Computed values

Cs4Mg2PbSn intermetallic (Amm2)
functional: DFT (r2SCAN)
V/N: 49 Å³ per atom

titanium copper carbide (Ti4CuC2) (Cmcm)
functional: DFT (r2SCAN)
V/N: 13 Å³ per atom

yttrium nickel sulfide (Y7Ni2S2) (Imm2)
functional: DFT (r2SCAN)
V/N: 24 Å³ per atom

BaAl4 intermetallic (I4/mmm)
functional: DFT (r2SCAN)
V/N: 24 Å³ per atom

lead telluride (PbTe) (P6_3/mmc), +1.6% uniaxial strain along [11-20]
functional: DFT (r2SCAN)
V/N: 36 Å³ per atom
expt.: unstrained PbTe (Fm-3m): volume 29.18 Å³/atom (diffraction)

TiTa2C3 (Immm)
functional: DFT (r2SCAN)
V/N: 11 Å³ per atom

Ag2ZnSiO4 (Pc)
functional: DFT (r2SCAN)
V/N: 13 Å³ per atom
expt.: volume 12.98 Å³/atom (diffraction)

tin molybdenum oxide (SnMoO2) (P2/c)
functional: r2SCAN+U
V/N: 15 Å³ per atom